First-principles data

| crystal | space group | system | measured | method | remark | result |
|---|---|---|---|---|---|---|
| Li2IBr | P4/nmm | - | - | r2SCAN meta-GGA | - | ε<sub>inf</sub> 3.52 |
| Pd<sub>3</sub>H<sub>4</sub> | P-43m, cubic | - | - | the RPA on formation and cohesion (on PBE's orbitals) | - | random-phase-approximation (RPA) formation energy 0.12 eV atom⁻¹; RPA cohesive energy 2.74 eV atom⁻¹ |
| Rb<sub>4</sub>ClF<sub>3</sub> | Pm-3m, cubic | - | - | DFT (PBEsol) | - | relative permittivity ε<sub>r</sub> (electronic contribution, averaged over directions) 2.180; n<sub>avg</sub> (long-wavelength limit, mean over directions) 1.476; linear birefringence (e-ray index minus o-ray index) 0.000 |
| PtAgCl<sub>6</sub> | R-3, rhombohedral | - | - | r2SCAN+rVV10 | - | volume 22.0 A^3/atom |
| Ga<sub>2</sub>InP<sub>3</sub> | I-4m2, tetragonal | ε_[100] = -3.6%, uniaxial | - | r2SCAN meta-GGA | - | m<sub>h</sub>* (harmonic average over directions) 0.227 m₀; E<sub>strained</sub> − E<sub>unstrained</sub> 11.92 meV/atom; uniaxial stress (tension positive) -4.905 GPa |
| Zr<sub>2</sub>SiGe | P2<sub>1</sub>/m, monoclinic | (010) slab, film 3.9 angstroms in thickness | - | DFT-LDA | - | work function 3.86 eV |
| Al<sub>2</sub>CuRu | P4/mmm, tetragonal | - | - | DFT (PBEsol) | - | mass per unit volume 6.953 g/cc; average nearest-neighbour interatomic distance 2.561 angstrom; unit-cell edge length a 3.040 angstrom; c-axis lattice parameter 5.648 angstrom; mean bond length between the Ru site and its 8 nearest neighbours 2.550 angstrom |
| indium orthoniobate | P-4m2, tetragonal | - | InNbO4 (P2/c): volume 11.96 Å³/atom (diffraction) | PET-MAD-S 1.6 (machine-learned potential) | - | volume 11.3 A^3/atom |
| 6H-carborundum | P6<sub>3</sub>mc, hexagonal | (11-20) in-plane biaxial strain of +0.8% | unstrained SiC (cubic, F-43m): smallest direct gap 6.0 eV (300 K) | HSE06@PBE | - | calculated lowest direct band-gap energy E<sub>dir</sub> 4.139 eV |
| Be<sub>2</sub>NiCo<sub>2</sub>B | P-3m1, trigonal | - | - | r2SCAN, harmonic | - | ratio of the frequencies just above and just below the lowest phonon gap in r2SCAN (1 for a gapless spectrum) 1.18; highest lattice vibrational frequency from the r2SCAN meta-GGA 581 cm^-1; r2SCAN wavenumber of the lowest Γ-point optical phonon (negative when imaginary) 262 cm^-1; centroid of the Ni-projected phonon DOS calculated with r2SCAN 247 cm^-1; r2SCAN rms vibrational amplitude of Ni per Cartesian direction at 298 K 0.056 angstrom; r2SCAN rms vibrational amplitude of Ni per Cartesian direction at 0 K 0.0363 angstrom |
| FeWTiB<sub>2</sub> | Cmmm, orthorhombic | - | - | r2SCAN meta-GGA | - | magnetization M 0.00 μ_B/atom |
| lithium astatide | Fm-3m, cubic | - | - | r2SCAN+rVV10 | - | formation energy -1.15 eV atom⁻¹ |
| MnSrAsF | P4/nmm, tetragonal | - | - | r2SCAN meta-GGA | - | maximum magnetic moment on an individual atom 3.93 Bohr magnetons; net magnetization 0.00 T; min(E<sub>non</sub>-FM) − E<sub>FM</sub> -479 meV per magnetic atom |
| W<sub>2</sub>SnBa<sub>4</sub>O<sub>12</sub> | R-3m, rhombohedral | - | - | DFT (PBEsol) | without LO-TO splitting | top zone-centre optical mode 850 cm^-1 |
| YSrCsCl<sub>6</sub> | P312, trigonal | - | - | DFT (PBE) | - | volume 39.5 A^3/atom |
| Nb3CN2 | P-6m2 | - | - | DFT (PBE) | - | average DOS within approximately ±0.4 eV of the Fermi level 0.389 states/eV per atom |